First-principles data

Within MACE-MPA-0 (machine-learned potential), Ba2ScTaO6 (space group Pmm2, orthorhombic) is found to have a frequency of the lowest Γ-point optical mode (negative values denote imaginary frequencies) of -91.05 cm-1.

Sr2MgMoO6 (space group I4/m) was studied in r2SCAN, where its volumetric mass density equals 5.29 g/cm3, its E_hull (compound itself excluded from the hull) equals -36 meV per atom and its crystal binding energy relative to isolated atoms equals 5.70 eV per atom.

cubic CsSnBr3 (space group Pm-3m) (start: r²SCAN) was studied in GW (G₀W₀@r2SCAN), where its calculated bandgap equals 1.16 eV.

GdIr2Be2 (space group I4/mmm) was studied in r2SCAN, where its maximum atomic magnetic moment μ_max equals 7.05 μ_B, its magnetic polarization J equals 1.09 T, its absolute DOS spin polarization at EF equals 10 % and its ferromagnetic stabilization energy relative to the lowest competing magnetic order equals 3 meV per magnetic atom.

LiZn2Al (space group Pmmn, orthorhombic) was studied in r2SCAN, where its atomic volume equals 14.4 Å³ per atom.

Within PBEsol, Mg3ZnO4 (space group Pm-3m, cubic) is found to have a lattice parameter a of 4.230 Å, a volumetric mass density of 4.439 g/cm3, an average nearest-neighbor distance of 2.115 Å, a min. O–1NN distance of 2.115 Å and a longest O–X distance (X = first-shell neighbor) of 2.115 Å.

Within r2SCAN+rVV10, Cs5AuSeI2 (space group P4/nmm, tetragonal) is found to have a magnetization M of 0.00 μ_B/atom.

Within PBE, MgGd2Ge2 (space group P4/mbm, tetragonal) (+0.75% uniaxial strain parallel to [001]) is found to have an atomic volume of 23.2 Å³ per atom. As measured, unstrained MgGd2Ge2 (P4/mbm) has a volume of 22.77 Å³/atom (diffraction).

InAl3As4 (space group P-43m) was studied in r2SCAN+rVV10, where its frequency of the lowest Γ-point optical mode equals 74 cm-1 and its highest zone-centre phonon wavenumber with the longitudinal-optical (LO) correction equals 385 cm-1.

Within MEAM (force field), B2 PdCu (+1% uniaxial strain parallel to [110]) is found to have a frequency of the lowest Γ-point optical mode (negative values denote imaginary frequencies) of 172.1 cm-1.

double perovskite cesium sodium scandium chloride (space group Fm-3m, cubic) was studied in the Bethe-Salpeter equation (on r2SCAN's bands), where its Bethe-Salpeter binding energy Eb of the first singlet exciton equals 1.919 eV, its energy separation from S1 to the first bright excitonic state equals 404 meV, its total oscillator strength f_tot of the first bright exciton equals 1.33 per nm³ and its exciton singlet–triplet splitting equals 130.7 meV.

Within PBEsol, face-centered cubic platinum is found to have a c44 of 78.46 GPa, a direction-averaged Drude plasma frequency of 8.940 eV, a ρ0λ averaged over transport directions of 3.421 10⁻¹⁶ Ω m², an isotropic Poisson ratio (VRH) of 0.393, a longitudinal sound velocity vl (polycrystalline) of 4.185 km/s and a shear sound speed (polycrystalline) of 1.760 km/s. Measurements on Pt (Fm-3m) find a C44 of 76.5 GPa (single crystal, 300 K), a plasma energy of 5.15 eV (Drude fit by eye to infrared optical constants), a Poisson's ratio of 0.38 (293 K), a longitudinal speed of sound of 3.96 km/s (polycrystal, 293 K) and a transverse speed of sound of 1.73 km/s (293 K).

Within r2SCAN, MgNiP2 (space group P21/c, monoclinic) is found to have an atomic volume of 16.7 Å³ per atom.

Within r2SCAN+rVV10, RuBr2Cl6 (space group P-1, triclinic) is found to have a volumetric mass density of 3.18 g/cm3, an E_hull (compound itself excluded from the hull) of 12 meV per atom and a crystal binding energy relative to isolated atoms of 2.43 eV per atom.

Within PBE, CrB-type scandium monosilicide is found to have an atomic volume of 18.1 Å³ per atom.

CaLa3P2Te2 (space group R-3m) was studied in anisotropic Eliashberg theory in PBEsol, where its Tc (aniso. Eliashberg) equals 0.0 K.

RbSmTe2 (space group R-3m) was studied in r2SCAN+rVV10, where its atomic volume equals 38.2 Å³ per atom.

MnAsO4 (manganese(III) arsenate) (space group C2/c, monoclinic) was studied in r2SCAN, where its magnetization M equals 0.67 μ_B/atom.

Within HSE06@PBE, otavite (CdCO3) (space group R-3c) is found to have a calculated Eg^dir of 5.474 eV.

Within PBE, Sc2Be3C3 (space group P63/mmc, hexagonal) is found to have a compression modulus of 170 GPa.

B1 lanthanum monosulfide was studied in PBEsol, where its average DOS within approximately ±0.4 eV of the Fermi level equals 0.526 states/eV per atom, its G_VRH equals 44.40 GPa, its E_VRH equals 114.5 GPa, its c11 equals 226.0 GPa, its c12 equals 22.86 GPa and its c44 equals 23.58 GPa.

Ce2FeReN6 (space group P21/c, monoclinic) was studied in r2SCAN, where its atomic volume equals 11.3 Å³ per atom.

Within PBEsol+DMFT at 600 K with a fixed double counting, paramagnetic, RbMgMnSb2 (space group I-4m2, tetragonal) (double counting: fixed, kelvin: 600) is found to have a paramagnetic DMFT band gap of 0.0 eV, a DMFT long-time local moment along one axis in the paramagnetic state, maximum over sites of 3.9 μ_B and a max. local √⟨m_z²⟩ (DMFT) of 4.02 μ_B.

L12 scandium trialuminide (space group Pm-3m, cubic) (under 10 GPa) was studied in PBEsol, where its average DOS within approximately ±0.2 eV of the Fermi level equals 0.278 states/eV per atom, its avg. Fermi velocity vF equals 8.291 10⁵ m/s, its G_VRH equals 96.73 GPa, its E_VRH equals 232.6 GPa, its c11 equals 245.8 GPa and its c12 equals 72.58 GPa. Experimentally, ScAl3 (Pm-3m) at ambient pressure has a shear modulus of 68 GPa and a Young's modulus of 166 GPa (295 K).